At the r2SCAN level, tetragonal LiAgSO4 [I-4] shows a lowest q = 0 optical phonon frequency ν_opt (minus sign if imaginary) of 83.47 cm⁻¹, a relative permittivity εr (electronic contribution, averaged over directions) of 2.508, a n_avg (long-wavelength limit, mean over directions) of 1.584 and a birefringence (ne − no) of 0.012.

According to PBEsol, orthorhombic V-Cu compound VCu2 [Cmcm] has a lowest q = 0 optical phonon frequency ν_opt (minus sign if imaginary) of 83.43 cm⁻¹.

According to PET-OMat-S (machine-learned potential), tetragonal B2NP [P-4m2] (+1.5% isotropic strain within the (110) plane) has a lowest q = 0 optical phonon frequency ν_opt (minus sign if imaginary) of 257.3 cm⁻¹.

At the PET-OMat-S (machine-learned potential) level, tetragonal SrCdWMoO8 [I-4] shows a lowest q = 0 optical phonon frequency ν_opt (minus sign if imaginary) of 73.61 cm⁻¹.

At the r2SCAN level, Al4PAs3 [Pmm2] shows a lowest q = 0 optical phonon frequency ν_opt (minus sign if imaginary) of 93.29 cm⁻¹, an average lattice thermal conductivity at 300 K of 57.13 W/mK and a κl,avg (300 K, no isotope scattering) of 57.13 W/mK.

According to GFN1-xTB (tight binding), trigonal GeSiC [P3m1] has a lowest q = 0 optical phonon frequency ν_opt (minus sign if imaginary) of 37.27 cm⁻¹.

At the PBEsol level, AlY2Sc [P4/mmm] shows a lowest q = 0 optical phonon frequency ν_opt (minus sign if imaginary) of 99.49 cm⁻¹.

At the PBEsol level, tetragonal CdIn2SiAs4 [I-42m] shows a lowest q = 0 optical phonon frequency ν_opt (minus sign if imaginary) of 46.21 cm⁻¹, an average lattice thermal conductivity at 300 K of 8.095 W/mK, a lattice thermal conductivity perpendicular to the c axis at 300 K of 8.267 W/mK, a c-axis lattice thermal conductivity at 300 K of 7.753 W/mK and a κl,avg (300 K, no isotope scattering) of 8.174 W/mK.

According to HSE06, orthorhombic Ti-Ni-Pd compound Ti4NiPd [Cmmm] (fixed Ti4PdAu cell) has a lowest q = 0 optical phonon frequency ν_opt (minus sign if imaginary) of -101.3 cm⁻¹.

Experimentally, unstrained La2O3 (P-3m1) has an electronic permittivity of 4 (from refractive index squared) and a refractive index of 1.89 (at 2000 nm). At the PBEsol level, A-type lanthanum sesquioxide (uniaxially strained by +1.5% along [1-100]) shows a lowest q = 0 optical phonon frequency ν_opt (minus sign if imaginary) of 102.9 cm⁻¹, a relative permittivity εr (electronic contribution, averaged over directions) of 4.889 and a n_avg (long-wavelength limit, mean over directions) of 2.211.

Measurements on LaTaO4 (monoclinic P21/c) find an electronic permittivity of 4.63 (ceramic, 300 K, infrared reflectivity fit). According to r2SCAN, LaTaO4 [I41/a] has a lowest q = 0 optical phonon frequency ν_opt (minus sign if imaginary) of 65.95 cm⁻¹, a relative permittivity εr (electronic contribution, averaged over directions) of 4.150, a n_avg (long-wavelength limit, mean over directions) of 2.037 and a birefringence (ne − no) of -0.035.

According to rVV10, tetradymite-type Bi2Se2Te (+0.75% isotropic strain within the (0001) plane) has a lowest q = 0 optical phonon frequency ν_opt (minus sign if imaginary) of 40.80 cm⁻¹.